DFT results

compound, symmetry, method, remark, B/G ratio, P-wave velocity V_P [km/s], shear sound velocity [km/s], Debye-averaged speed of sound [km/s], Debye temp. [K], κ_min [W m⁻¹ K⁻¹], measured
BaNiCuZn, R3m, DFT (r2SCAN), "metallic, and in good metals electrons carry most of the heat", 2.77, 3.69, 1.82, 2.04, 219, 0.53, -
CaHfAu₄, P4/mmm, DFT (r2SCAN), "metallic, and in good metals electrons carry most of the heat", 2.78, 3.43, 1.69, 1.90, 210, 0.52, -
La₂TiVO₆, P2₁/c, r2SCAN+U, -, 2.00, 6.60, 3.61, 4.03, 518, 1.4, -
La₄SbAs₂, Cmcm, r2SCAN+rVV10, -, 2.20, 3.89, 2.07, 2.31, 216, 0.44, -
V₁₂MnSi₃, Pmmm, DFT (r2SCAN), "metallic, and in good metals electrons carry most of the heat", 1.85, 7.22, 4.04, 4.50, 573, 1.6, -
Sr₈Sn₂Si, C2/m, DFT (r2SCAN), "metallic, and in good metals electrons carry most of the heat", 1.71, 3.30, 1.89, 2.10, 184, 0.34, -
CaMg₂MnSe₄, I4/mmm, DFT (r2SCAN), -, 1.56, 5.16, 3.04, 3.36, 358, 0.80, -
CrNb₃S₆, P6₃22, DFT (r2SCAN), "metallic, and in good metals electrons carry most of the heat", 1.25, 6.15, 3.83, 4.22, 482, 1.1, "Debye temperature 419 K (single crystal, calorimetric, low-temperature heat capacity)"